First-principles data

formula, space group, case, theory, remark, result, experimental value
pyrite-type palladium diarsenide, -, -, WC, -, electronic density of states near the Fermi level (within about 0.4 eV) 0.262 states/eV per atom, -
Zr2TaHfN4, P-6m2, -, MACE-MPA-0 (machine-learned potential), -, elastic stiffness c44 128.2 GPa; ν_VRH 0.271; polycrystalline P-wave velocity 6.677 km/s; polycrystalline transverse sound velocity 3.742 km/s; θD from the mean sound velocity 547.4 K, -
KLiSe, P63/mmc, -, HSE06, -, calculated energy gap 3.43 eV, -
Ta2CoNi, Pmmm, -, PBEsol, -, volume 13.7 Å³/atom, -
NaSnP, P63mc, -, rev-vdW-DF2, -, volume 26.2 Å³/atom, -
AcCrS3, R-3c, -, r²SCAN+rVV10, -, electron band mass 0.66 m_0, -
ZrBeSi, P63/mmc, -, r2SCAN, -, formation energy from the elements -0.79 eV per atom, -
Na2Ag2Br3Cl, P4/mmm, -, r2SCAN, -, static relative permittivity 12.8, -
LaSnSbO6, P312, -, "PBEsol, on the structure from HSE06", -, electronic part of the relative permittivity from the PBEsol functional 3.99, -
rhombohedral germanium selenide, -, -, r2SCAN, -, electron band mass 0.24 m_0, -
HgThSe2, Amm2, -, HSEsol, -, magnetic moment per atom 0.00 μB per atom, -
Hf3Zr3N, R3, -, "PBEsol, at 300 K with vibrations", -, "finite-temperature volume V at 300 K (DFT-PBEsol, vibrations included) 19.56 Å³/atom", -
Ni4BeB4, C2/m, -, r2SCAN, -, magnetic moment per atom 0.00 μB per atom, -
MgNiP, F-43m, -, LDA, -, formation energy from the elements -0.52 eV per atom, -
RbEuCl3, Pm-3m, -, r²SCAN+rVV10, -, crystallographic density Dx 3.32 g/cm^3; formation energy ΔEcp relative to the most competing phases 95 meV/atom; atomisation energy per atom 3.97 eV per atom, -
2H-copper indium oxide (11-20), P63/mmc, film 8.4 angstroms in thickness, PBE, -, nearest-neighbor distance averaged over all atoms 1.915 Å; film thickness (nucleus to nucleus) 6.721 Å; minimum interatomic distance 1.827 Å, -
LuPd2Cd, Fm-3m, -, r2SCAN, -, width of the photon-energy interval showing hyperbolic behaviour 0.00 eV; chroma 21; CIELAB L* 77; color coordinate a* 1; b* 21; smallest eigenvalue of the plasma frequency tensor 7.01 eV, -
ruthenium (Ru), -, "slab model of the (10-10) surface, approximately 9 Å thick, with Pd on the outermost Ru sites", PBEsol, -, calculated energy gap 0.00 eV, -
Ba2ZnSe3, Pnma, -, r2SCAN, -, formation energy from the elements -1.88 eV per atom, -
vacancy-ordered double perovskite Rb2SnCl6, Fm-3m, -, GW (G0W0@PBE), -, calculated smallest direct gap 5.078 eV, "optical gap 4.42 eV (powder, diffuse reflectance)"
α-quartz silica, -, -, PET-MAD-S 1.6 (machine-learned potential), -, total energy with respect to the rutile-type structure -143.4 meV/atom, -
antifluorite sodium oxide, -, -, PBE+D3, doubtful, direction-averaged hole mass mh (harmonic mean) 4.952 m_0, -
Ba3Pb5S8, R-3m, -, r²SCAN+rVV10, -, crystallographic density Dx 6.19 g/cm^3; formation energy ΔEcp relative to the most competing phases 19 meV/atom; atomisation energy per atom 4.24 eV per atom, -
ordered CdSe0.5Te0.5, P-4m2, -, LDA, -, volume 29.7 Å³/atom, -